DFT results

Compound	Space group	System	Method	Remark	Volume [Å³ per atom]	experimental value
GaNbO₄	P2/c	-	DFT-r2SCAN	-	10.6	GaNbO4 (C2): volume 12.59 Å³/atom (diffraction)
V₃Ta₂Al	P4/mmm	-	TM	-	15.1	-
IrPt5	C2/m	-	DFT-r2SCAN	-	15.1	-
Pd₂Si	P6̄2m	-1% isotropic strain within the (112̄0) plane	DFT-PBEsol	-	13.8	unstrained Pd2Si (P-62m): volume 13.94 Å³/atom (diffraction)
CsCl-type GdAg	-	-	DFT-r2SCAN	-	24.5	volume 24.11 Å³/atom (diffraction)
NbV₃O₁₀	Pm	-	r2SCAN+D3(BJ)-ATM	-	11.7	-
HfIr₂Au	P4/mmm	-	DFT-r2SCAN	-	16.0	-
Mn₃O(PO₄)₃	P2₁/m	-	r2SCAN+U	-	11.9	-
BeO	P4₂/mnm	under uniaxial strain of -1% in the [100] direction	MACE-MPA-0 (machine-learned potential)	-	7.2	unstrained BeO (P42/mnm): volume 6.97 Å³/atom (diffraction)
Li₂B₂ZrO₆	R3̄m	-	B3PW91	-	11.2	-
MgTiIn	Pmmn	-	DFT-r2SCAN	-	20.2	-
ZrNbCAs	P3m1	-	DFT-PBEsol	-	14.9	-
B5P2AsSb2	C2	-	DFT-PBEsol	-	14.2	-
Cs₃KTl₂Br₆	C2/m	-	r2SCAN+rVV10	-	40.9	-
Pb₃SnMgTe₅	R3m	-	MACE-MPA-0 (machine-learned potential)	-	33.2	-
NaZn₂AlS₄	I4̄2m	-	DFT-r2SCAN	-	21.1	-
Na2FeAlMo2O10	P-6m2	-	DFT-r2SCAN	-	13.1	-
H₂SO₄	C2/c	-	HSE06+D3(BJ)	-	11.0	volume 11.15 Å³/atom (diffraction)
CaAu₂Zn₂Ga	P3̄m1	-	DFT-r2SCAN	-	19.1	-
Sr₂PtAl	R3m	under uniaxial strain of -2% in the [112̄0] direction	DFT-HSE06	-	34.1	-
AgSnF5·H2O	Pc	-	DFT-r2SCAN	-	12.4	-
SnSe₂	Fd3̄m	-	r2SCAN+rVV10	-	26.6	SnSe2 (P-3m1): volume 25.74 Å³/atom (diffraction)
rock-salt BaS	-	after r2SCAN+rVV10 structural relaxation	AFQMC	in a supercell of 8 atoms, carried to the infinite crystal by the RPA	32.5	volume 32.58 Å³/atom (diffraction)
Mg8NiAg2	C2/m	-	DFT-r2SCAN	-	19.3	-